First-principles data

* Tl2Hg3Se4 (C2/c): r2SCAN+rVV10 volume per atom 27.7 Å3/atom [experiment: volume 27.26 Å³/atom (293 K, diffraction)]
* Ca2AgSi3 (Fmmm): r2SCAN volume per atom 21.5 Å3/atom [experiment: volume 21.55 Å³/atom (diffraction)]
* KScO2 (R-3m): HSE06 volume per atom 13.7 Å3/atom
* Ga5N2PAs2 (Cm): optB88-vdW volume per atom 17.9 Å3/atom
* AlThTaO6 (Cm): r2SCAN volume per atom 13.0 Å3/atom
* K2PdF4 (P4/mmm): PBEsol volume per atom 18.1 Å3/atom
* BaAc2BeO5 (I4/mcm): PBEsol volume per atom 14.7 Å3/atom
* InTeI (R3m): r2SCAN+rVV10 volume per atom 39.4 Å3/atom [experiment: InTeI (P21/c): volume 38.96 Å³/atom (diffraction)]
* diamond (carbon), -0.8% uniaxial strain along [001]: PBEsol volume per atom 5.6 Å3/atom [experiment: unstrained C (Fd-3m): volume 5.67 Å³/atom (293 K, diffraction)]
* InGaTe5 (I-4): r2SCAN volume per atom 34.5 Å3/atom
* TiAl3-type TaGa3, +1.2% biaxial strain in the (001) plane: PBE volume per atom 16.5 Å3/atom [experiment: unstrained TaGa3 (I4/mmm): volume 16.05 Å³/atom (diffraction)]
* Ir2RhPt (P4mm): PBEsol volume per atom 14.2 Å3/atom
* CdZnSSe (R3m): PET-OMAD-S (machine-learned potential) volume per atom 23.5 Å3/atom
* YSc2UO6 (Pmc2_1): r2SCAN volume per atom 12.6 Å3/atom
* FeOF (iron oxyfluoride) (Pmn2_1): r2SCAN+U volume per atom 11.1 Å3/atom
* NaBaCeBiO6 (F-43m): r2SCAN volume per atom 15.8 Å3/atom
* CsAg2F5 (I41md): r2SCAN volume per atom 19.4 Å3/atom
* MgZnO2 (P3m1), +4.5% uniaxial strain along [0001]: PET-OMAD-S (machine-learned potential) volume per atom 12.1 Å3/atom
* Sr2MnGaO6 (Fm-3m): r2SCAN volume per atom 11.4 Å3/atom
* MgAu2 (Cmmm): r2SCAN volume per atom 17.4 Å3/atom
* MgCu2Ge (Fm-3m): PET-OMat-S (machine-learned potential) volume per atom 14.5 Å3/atom
* CsMg4Bi3 (P4/mmm): PBE volume per atom 34.7 Å3/atom
* AuI2Cl (P-42_1m): LDA volume per atom 30.6 Å3/atom
* CoW2 (Fm-3m): PBE volume per atom 15.9 Å3/atom